{"compound": "rocksalt BaO", "experiment": "band gap 3.95 eV", "method": "G0W0 with the Bethe-Salpeter equation (from r2SCAN)", "calculated optical gap E_opt from G_0W_0 plus the Bethe-Salpeter equation [eV]": 3.48, "G0W0-BSE energy of the first direct exciton [eV]": 3.48, "calculated binding energy of the exciton associated with the optical gap [eV]": 0.34}
{"compound": "tetragonal TiSn2O6", "space_group": "No. 136", "method": "G0W0 with the Bethe-Salpeter equation (from r2SCAN)", "calculated optical gap E_opt from G_0W_0 plus the Bethe-Salpeter equation [eV]": 3.44, "G0W0-BSE energy of the first direct exciton [eV]": 3.44, "calculated binding energy of the exciton associated with the optical gap [eV]": 0.50}
{"compound": "tetragonal Ba3In2O5Cl2", "space_group": "No. 139", "method": "G0W0 with the Bethe-Salpeter equation (from r2SCAN)", "remark": "estimated for the indirect exciton, with the direct one at 3.93 eV", "calculated optical gap E_opt from G_0W_0 plus the Bethe-Salpeter equation [eV]": 3.08}